compound; symmetry; theory; result; measured
Ag16CuHg8Sn7Se8S24; Cm; r2SCAN+rVV10; "shear modulus G 11 GPa; Young's modulus of elasticity 31 GPa"; -
Ca2Pd3O8; C2/m; DFT (r2SCAN); "shear modulus G 46.9 GPa; Young's modulus of elasticity 125 GPa; Poisson's ratio 0.34; crystal density 5.29 g cm⁻³; B 127 GPa; universal elastic anisotropy index 0.43"; -
RhVO4; P-1; DFT (r2SCAN); "shear modulus G 97.3 GPa; Young's modulus of elasticity 252 GPa"; -
natalyite (NaVSi2O6); -; r2SCAN+U; "shear modulus G 75.2 GPa; Young's modulus of elasticity 188 GPa; Poisson's ratio 0.25; crystal density 3.51 g cm⁻³; B 124 GPa; universal elastic anisotropy index 0.50"; bulk modulus 114.7 GPa (single crystal, single-crystal XRD in diamond-anvil cell to 11 GPa)
HfCuAl; Imma; DFT (r2SCAN); "shear modulus G 85.0 GPa; Young's modulus of elasticity 211 GPa; Poisson's ratio 0.24; crystal density 9.43 g cm⁻³; B 136 GPa; universal elastic anisotropy index 0.02"; -
LiSm2IrO6; P2_1/c; DFT (r2SCAN); "shear modulus G 60 GPa; Young's modulus of elasticity 157 GPa"; -
Ni5AlAs; P4/mmm; DFT (r2SCAN); "shear modulus G 88.9 GPa; Young's modulus of elasticity 231 GPa; Poisson's ratio 0.30; crystal density 7.92 g cm⁻³; B 189 GPa; universal elastic anisotropy index 0.42"; -
CuCo5Se8; F-43m; DFT (r2SCAN); "shear modulus G 43.3 GPa; Young's modulus of elasticity 113 GPa; Poisson's ratio 0.30; crystal density 6.65 g cm⁻³; B 96.4 GPa; universal elastic anisotropy index 0.00"; -
Li3Nd2(BO3)3; P21/c; r2SCAN+rVV10; "shear modulus G 47 GPa; Young's modulus of elasticity 124 GPa"; -
Cu2HgSnTe3S; Cm; r2SCAN+rVV10; "shear modulus G 20.7 GPa; Young's modulus of elasticity 55.4 GPa; Poisson's ratio 0.34; crystal density 6.53 g cm⁻³; B 56.0 GPa; universal elastic anisotropy index 0.81"; -
CrNi6Ag; P4/mmm; DFT (r2SCAN); "shear modulus G 82.6 GPa; Young's modulus of elasticity 215 GPa; Poisson's ratio 0.30; crystal density 9.21 g cm⁻³; B 183 GPa; universal elastic anisotropy index 0.75"; -
Sc3Os3BeGe2; P-62m; DFT (r2SCAN); "shear modulus G 99 GPa; Young's modulus of elasticity 249 GPa"; -
BeSe; P-3m1; r2SCAN+rVV10; "shear modulus G 21.3 GPa; Young's modulus of elasticity 53.5 GPa; Poisson's ratio 0.26; crystal density 3.96 g cm⁻³; B 26.8 GPa; universal elastic anisotropy index 9.2"; "BeSe (sphalerite, F-43m): density 4.315 g/cm³; BeSe (zincblende, F-43m): bulk modulus 92 GPa"
Dy2NiSn6; Cmmm; DFT (r2SCAN); "shear modulus G 44.2 GPa; Young's modulus of elasticity 110 GPa; Poisson's ratio 0.24; crystal density 8.42 g cm⁻³; B 69.2 GPa; universal elastic anisotropy index 0.22"; -
TiNbCP; P63mc; DFT (r2SCAN); "shear modulus G 150 GPa; Young's modulus of elasticity 366 GPa; Poisson's ratio 0.22; crystal density 5.83 g cm⁻³; B 215 GPa; universal elastic anisotropy index 0.28"; -
TbIr3B2; P6/mmm; DFT (r2SCAN); "shear modulus G 135 GPa; Young's modulus of elasticity 346 GPa; Poisson's ratio 0.28; crystal density 15.7 g cm⁻³; B 264 GPa; universal elastic anisotropy index 0.45"; -